When C2O6Ti(011) in P21/c (terminated by O (out of CO) over C (out of CO) and O, from the bulk band edges) is calculated with r²SCAN, the surface electron affinity is 6.49 eV.

We ran r2SCAN+rVV10 on Ba2Bi2O2Se3(010) in C2/m (terminated by Se (out of Ba2Bi2O2Se3) over Ba2Bi2O2Se2 (out of Ba2Bi2O2Se3) and Ba2Bi2O2Se3, from the bulk band edges) and found that its surface electron affinity is 3.54 eV.

When F6HfRb2(0001) in P-3m1 (terminated by Rb over 3 F, from the bulk band edges) is calculated with HSE06, the surface electron affinity is 0.10 eV.

When Ba3O5SSc2(001) in P4/mmm (terminated by a half-occupied layer of S over Ba, from the bulk band edges) is calculated with HSE06, the surface electron affinity is 1.68 eV.

We ran r2SCAN+D3(BJ)-ATM on Al2BGaN4(100) in I-4 (10.6 Å film) (remark: doubtful: a missing or small moment may come from starting with too little spin, or none) and found that its surface electron affinity is 5.89 eV.

When Ca2O8Pt3(0001) in R-3m (terminated by Ca over 3 O, from the bulk band edges) is calculated with r²SCAN, the surface electron affinity is 1.69 eV.

We ran HSE06 on rock-salt CaTe(210) (terminated by CaTe over CaTe, from the bulk band edges) and found that its surface electron affinity is 2.70 eV. As measured, CaTe (Fm-3m) has a surface electron affinity of 3.53 eV (temperature dependence of conductivity and thermionic emission).

When CsP7(100) in Pbcm (terminated by P over 2 P, from the bulk band edges) is calculated with HSE06, the surface electron affinity is 3.08 eV.

When ordered CuInSe0.5S1.5(001) in C2 (terminated by S over In, from the bulk band edges) is calculated with HSE06, the surface electron affinity is 4.79 eV.

When a sheet of Sb2Te5 in C2/m (1 layer) is calculated with r2SCAN+D3(BJ), the surface electron affinity is 4.14 eV.

We ran HSE06 on Se incorporated on the S sublattice (SeS) in a sheet of ISY (1 in 12) and found that its electron affinity is 3.51 eV.

When CuS2Sm(010) in P21/c (terminated by Sm over S, from the bulk band edges) is calculated with HSE06 (remark: 4f levels left out), the surface electron affinity is 1.80 eV.

We ran HSE06 on HfPdSi(010) in P21/m (3.9 Å film) and found that its surface electron affinity is 4.24 eV.

We ran WC on Al2GaP2Sb(100) in I-4m2 (8.0 Å film) and found that its surface electron affinity is 4.23 eV.

When B2InNiO6(011) in P-1 (terminated by O over O and NiInB2O2, from the bulk band edges) is calculated with HSE06, the surface electron affinity is 6.47 eV.

When Br4Cs2I2Pd(112) in I4/mmm (terminated by Br over I, from the bulk band edges) is calculated with r2SCAN+rVV10, the surface electron affinity is 5.20 eV.